Simulation summary

According to r²SCAN, SrCoSi3 [I4mm, tetragonal] has a magnetic moment of 0.0 Bohr magnetons per atom.

According to r²SCAN, W2RuSi3 [R-3m] has a magnetic moment of 0.0 Bohr magnetons per atom.

At the r²SCAN level, Nb3VGa2C2 [P3m1] shows a magnetic moment of 0.0 Bohr magnetons per atom.

At the r2SCANh level, Li2Sr4(O2)5 [C2/m, monoclinic] shows a magnetic moment of 0.0 Bohr magnetons per atom.

According to r²SCAN, Ca2CuFeO3S [P4/nmm] has a magnetic moment of 0.0 Bohr magnetons per atom.

According to r2SCAN+rVV10, Tl3Ca2NpSe6 [C2/m, monoclinic] has a magnetic moment of 0.0 Bohr magnetons per atom.

According to PBEsol, Sr2CrTaO6 [I4/m, tetragonal] (remark: not the ground state) has a magnetic moment of 0.3 Bohr magnetons per atom.

At the r²SCAN level, Sr3ZnIrO6 [C2/c, monoclinic] shows a magnetic moment of 0.1 Bohr magnetons per atom.

According to HISS, MnZn3Te4 [P-42m, tetragonal] has a magnetic moment of 0.0 Bohr magnetons per atom.

At the LDA level, L10 manganese aluminum (uniaxial strain ε = +1% along [100]) shows a magnetic moment of 1.0 Bohr magnetons per atom.

At the r²SCAN level, Nb6Fe7 [R-3m, rhombohedral] shows a magnetic moment of 0.9 Bohr magnetons per atom.

At the WC level, tetrataenite (NiFe) (remark: not the ground state) shows a magnetic moment of 0.0 Bohr magnetons per atom. Experiment gives NiFe (alloy, Fm-3m) a saturation moment per atom of 1.64 μB (magnetic induction).